| Crystal | Symmetry | System | Functional | Remark | Result | measured |
|---|---|---|---|---|---|---|
| orthorhombic Zr2Ga3Al3 | Pmmm, orthorhombic | - | DFT (r2SCAN) | - | Im ε_inter at ħω = 0.5 eV 78; Im ε_inter at ħω = 0.75 eV 43; Im ε_inter at ħω = 1 eV 30; Im ε_inter at ħω = 1.25 eV 22; Im ε_inter at ħω = 1.5 eV 17; Im ε_inter at ħω = 2 eV 14 | - |
| monoclinic As2O2Cl6 | P21/c, monoclinic | - | r²SCAN+rVV10 | - | E_hull 0.0 meV/atom; cohesive energy (E_coh) 2.81 eV atom⁻¹; theoretical density 2.85 g/cm3 | - |
| Ca3MgO4 | Cmmm | Li on Mg's site | r²SCAN with HSE06 band edges | further charges may be stable | E_ZPL (electron capture, initial charge 0) 4.81 eV; lattice relaxation energy for electron capture by the 0 charge state 1.05 eV; ⟨ħω⟩ (e⁻ capture, initial q = 0) 55 meV; lower bound on the Huang–Rhys factor S for electron capture in charge state 0 19.2; classical NMP barrier (e⁻ capture, initial charge state 0) 3.35 eV; emission peak energy for radiative electron capture in charge state 0 3.75 eV | - |
| ZrPd | Cmcm | - | revTPSS | - | ΔH_f -0.63 eV atom⁻¹ | ZrPd (Cm): formation enthalpy = -122.6 kJ/mol, or -0.6353 eV/atom (high-temperature mixing calorimetry at 1400 K) |
| AgCuAl2Se4 | I-42m | N on Se's site | hybrid DFT (HSE06) | further charges may be stable | charge-state transition level (0/-1) referenced to the VBM 0.30 eV; charge-state transition level (0/-1) under the CBM 1.44 eV | - |
| tetragonal Cu2InAlTe4 | I-42m, tetragonal | In antisite on the Al site, growth conditions giving the lowest defect formation energy | r²SCAN+rVV10 with HSE06 band edges | - | E_f(q = 0, E_F = E_VBM) 0.06 eV | - |
| monoclinic Cu2Cd3Cl8 | C2/m, monoclinic | - | r²SCAN+rVV10 shifted to the HSE06 gap | - | direct absorption onset at α = 1 μm⁻¹ 3.45 eV; calculated blueshift of the absorption onset from the bandgap 0.23 eV; direct absorption onset at α = 10 μm⁻¹ 4.78 eV; 589 nm absorption coefficient due to k-conserving transitions 0.00 per μm; theoretical maximum power conversion efficiency of a 0.5 μm thick solar cell from direct absorption 1.4 % | - |
| monoclinic TlZrF5 | P21/c, monoclinic | - | DFT (r2SCAN) | - | calculated lowest direct bandgap including spin-orbit interaction 5.00 eV | - |
| A15 Nb3Au (110)/tetragonal InGaAs2 (100) [zincblende (110)] junction | - | - | r²SCAN+rVV10 | - | minimum interfacial distance 2.57 angstrom; interfacial dipole energy -0.22 eV | - |
| stannite copper zinc silicon sulfide | - | (110) plane strained biaxially by +1.6%, remaining dimensions unchanged | DFT-PBEsol | - | median optical excitation energy 5.197 eV; strain energy 5.402 meV/atom; avg. in-plane stress (+ = tension) 3.132 GPa | - |
| HfNb3C4 | Pm-3m | - | SevenNet-0 (machine-learned potential) | - | shear modulus (VRH average) 144.8 GPa; Hill Young's modulus E_H 372.5 GPa; elastic constant C11 581.0 GPa; elastic constant C12 145.8 GPa; elastic constant C44 109.6 GPa; isotropic Poisson ratio (VRH) 0.287 | - |
| monoclinic TlYGeS4 | P21/m, monoclinic | - | r²SCAN + SOC | - | SOC-induced valence-band spin splitting 0.00 meV; linear-in-k valence-band spin-splitting parameter 0.00 eV Å; spin-splitting energy ΔE (CB) 0.00 meV; CB spin-splitting coefficient α 0.00 eV Å | - |
| monoclinic Cs2Cd2SnTe4 | C2/m, monoclinic | - | DFT (LDA) | - | average volume per atom 34.5 Å³ per atom | - |
| tetragonal BaMn2Sn2 | I4/mmm, tetragonal | - | DFT (r2SCAN) | - | wavelength at the reflectance minimum 490 nm; R_min at the reflectivity dip 44 % | - |
| monoclinic Au8AlSn2 | C2/m, monoclinic | - | DFT (r2SCAN) | - | Au 5d projected DOS at the Fermi level (states/eV per Au atom) 0.10; Al 3p projected DOS at the Fermi level (states/eV per Al atom) 0.39; Sn 5s projected DOS at the Fermi level (states/eV per Sn atom) 0.11; Sn 5p projected DOS at the Fermi level (states/eV per Sn atom) 0.53 | - |
| cubic RhSbTe | P213, cubic | - | hybrid DFT (HSE06) | - | calculated band gap E_g 0.76 eV | - |
| rhombohedral Ag6TaF12 | R-3, rhombohedral | - | DFT (r2SCAN) | - | N(E_F) including spin-orbit coupling 0.34 per eV per atom | - |
| tetragonal Na2CdSnTe4 | I-4, tetragonal | - | SOGGA11 | - | ΔH_f -0.61 eV atom⁻¹ | - |
| La4VOSe6 | P63mc | at 300 K | DFT (r2SCAN) | - | κ_L 0.79 W m⁻¹ K⁻¹; isotopically pure lattice thermal conductivity 0.79 W m⁻¹ K⁻¹; lattice thermal conductivity κ_L for 100 nm grains 0.68 W m⁻¹ K⁻¹; phonon thermal diffusivity D_ph 0.49 mm²/s; volumetric heat capacity at constant volume 1.61 MJ/(m³ K); specific-heat-weighted anharmonic phonon linewidth in percent of frequency 3.4 | - |
| tetragonal Mg2Pd9Zn | P4/mmm, tetragonal | - | DFT (r2SCAN) | - | average interband ε₂ between 800 and 2500 nm 36 | - |
| tetragonal Sr2MnPt4Si3 | P-4m2, tetragonal | - | DFT (r2SCAN) | - | size of the Mn NMR quadrupolar coupling C_Q 30.5 MHz; Mn NQR frequency ν_NQR (highest line) 9.14 MHz | - |
| Ruddlesden–Popper Ba3Hf2S7 | I4/mmm, tetragonal | - | HSE06 + SOC | - | thermoelectric power of the undoped crystal parallel to the a axis at 900 K -722 uV/K; intrinsic Seebeck coefficient along the c axis at 900 K 1060 uV/K | - |
| triclinic Ag6AuF12 | P-1, triclinic | - | DFT (r2SCAN) | - | mean net atomic charge of Ag from Bader analysis 1.04 e; mean net atomic charge of Au from Bader analysis 1.54 e; mean net atomic charge of F from Bader analysis -0.65 e | - |
| orthorhombic SrScSi4 | Pbam, orthorhombic | - | DFT (r2SCAN) | - | Sr 4d projected DOS at the Fermi level (states/eV per Sr atom) 0.34; Sc 3d projected DOS at the Fermi level (states/eV per Sc atom) 0.60; Si 3p projected DOS at the Fermi level (states/eV per Si atom) 0.24 | - |